DFT results

DFT (PBE) run on TlBr [P-6m2] finished: magnetization M = 0.00 μB/atom
r2SCAN meta-GGA run on Rh2Cd5 [Pbam, No. 55] finished: root-mean-square Fermi speed ⟨v_F²⟩^(1/2) = 5.26 10⁵ m/s, intermediate-to-minimum plasma frequency ratio = 1.3
r2SCAN meta-GGA run on K2Ni3O4 [R-3m, No. 166] finished: density = 4.03 g/cm3, energy above the lowest-energy combination of other phases = 25 meV/atom, crystal binding energy relative to isolated atoms = 4.26 eV/atom
r2SCAN meta-GGA run on SmCo2N2 [I4/mmm, No. 139], spin-paired calculation finished: volume = 11.0 Å³ per atom
GFN1-xTB (tight binding) run on B2NP [Amm2] finished: minimum optical phonon frequency ω_min at the Γ point (imaginary modes negative) = 349.4 cm^-1
r2SCAN meta-GGA run on Fe3NiAs4 [P21/m, No. 11] finished: density = 7.74 g/cm3, energy above the lowest-energy combination of other phases = 38 meV/atom, crystal binding energy relative to isolated atoms = 3.89 eV/atom, N(EF) = 0.28 per eV per atom
DFT (PBEsol) run on ordered InAs0.75Sb0.25 [I-42m, No. 121] (remark: without LO-TO splitting) finished: maximum zone-center phonon frequency (no LO-TO splitting) = 214 cm^-1
r2SCAN meta-GGA run on CeNi6Si2 [Cmcm, No. 63] finished: magnetization M = 0.00 μB/atom
PBEsol+D3 run on 4H-SnS2, two-dimensional crystal, number of layers: 1 finished: cleavage energy = 0.42 J/m2
DFT (PBE) run on Gd2ZnS4 [P21, No. 4] finished: enthalpy of formation = -1.63 eV/atom
HSE06 with spin-orbit coupling run on CdIBr [Pmc21] finished: HSE06 valence-band-edge Rashba constant = 0.46 eV Å, HSE06 overall share of conduction-band-edge spins along a single axis = 75 %, offset of the smallest direct gap above the band gap from the HSE06 hybrid functional with spin-orbit interaction = 0.01 eV, overall uniaxial spin fraction at the valence band maximum in HSE06 = 66 %, valley splitting at the valence band maximum (HSE06) = 0.000 meV
r2SCAN meta-GGA run on RuRh3 [Pm-3m, No. 221] finished: density = 12.41 g/cm3, mean nearest-neighbour distance = 2.686 angstrom, a-axis length = 3.799 angstrom, mean interatomic distance between rhodium and its 12 nearest neighbouring atoms = 2.686 angstrom, mean interatomic distance between ruthenium and its 12 nearest neighbouring atoms = 2.686 angstrom
DFT (PBE) run on HfMnB4 [Cmmm, No. 65] finished: enthalpy of formation = -0.68 eV/atom
r²SCAN+rVV10 run on Cs2Sn3Se7 [C2] finished: density = 4.80 g/cm3, energy above the lowest-energy combination of other phases = 58 meV/atom, crystal binding energy relative to isolated atoms = 3.30 eV/atom; vs expt.: Cs2Sn3Se7 (monoclinic, C2/c): density 3.57 g/cm³ (single crystal, directly measured, not X-ray density)
r2SCAN meta-GGA run on V2Os3Si [P-3m1, No. 164] finished: volume = 13.2 Å³ per atom
r2SCAN meta-GGA run on ZrPSe [Immm, No. 71] finished: bulk modulus B0 = 82 GPa
r2SCAN meta-GGA run on ordered Mg0.5Zn0.5SeO3 [P21/c, No. 14] finished: volume = 11.4 Å³ per atom
DFT (PBE) run on VCo3B2 [P6/mmm] finished: enthalpy of formation = -0.24 eV/atom
DFT (PBE) run on SrMnGe [P4/nmm, No. 129] finished: magnetization M = 0.00 μB/atom
r2SCAN meta-GGA run on FrBiF6 [Fm-3m, No. 225] finished: calculated band gap Eg = 4.27 eV
DFT (PBE) run on AgPO3 [P4122, No. 91] finished: volume = 25.7 Å³ per atom; vs expt.: AgPO3 (P21/c): volume 13.24 Å³/atom (293 K, diffraction)
r²SCAN+rVV10 run on RbVCl6 [F-43m, No. 216] finished: density = 2.57 g/cm3, energy above the lowest-energy combination of other phases = 42 meV/atom, crystal binding energy relative to isolated atoms = 3.25 eV/atom
r²SCAN+rVV10 run on KHCl2 [I4/mcm, No. 140] finished: density = 2.04 g/cm3, energy above the lowest-energy combination of other phases = -21 meV/atom, crystal binding energy relative to isolated atoms = 2.97 eV/atom
r2SCAN meta-GGA run on LiB2C2 [Pbcn, No. 60] finished: magnetization M = 0.00 μB/atom
SevenNet-0 (machine-learned potential) run on AuInSn [P4/nmm, No. 129] finished: minimum optical phonon frequency ω_min at the Γ point (imaginary modes negative) = 28.16 cm^-1
r²SCAN run on MgTe–ZnTe mixed crystal with 45% ZnTe and Li impurities at a density of 10^17.35 cm⁻³ (growth conditions: 1000 °C, anion share 1) finished: common logarithm of the compensating charge per cubic centimetre = 15.46, dopant supersaturation = -1.14 eV
HSE06 hybrid DFT run on TlYSe2 [R-3m, No. 166] finished: calculated min. direct gap = 2.60 eV
DFT (PBEsol) run on NbRu3Al2 [Cmmm, No. 65], [001] axis strained uniaxially by +3.6% finished: a-axis length = 4.239 angstrom, b lattice parameter = 12.62 angstrom, c-axis length = 3.182 angstrom, density = 8.785 g/cm3, mean nearest-neighbour distance = 2.624 angstrom, minimum first-shell coordination distance d_min of Nb = 2.650 angstrom
HSE06 hybrid DFT run on RhAsTe [P213, No. 198] finished: calculated band gap Eg = 1.03 eV
r²SCAN+rVV10 run on KTlAu2Se4 [P4/m, No. 83] finished: magnetization M = 0.00 μB/atom
DFT (PBEsol) run on Rb2KTbF6 [R3] (remark: 4f levels left out) finished: calculated min. direct gap = 6.40 eV
DFT (PBEsol) run on Ga3Al4Si3As6 [R3m, No. 160] finished: mean linear thermal expansion coefficient at room temperature (full QHA, PBEsol) = 3.2 ×10⁻⁶ K⁻¹, fraction of the positive thermal expansion canceled by negative-Grüneisen modes at room temperature (PBEsol) = 49 %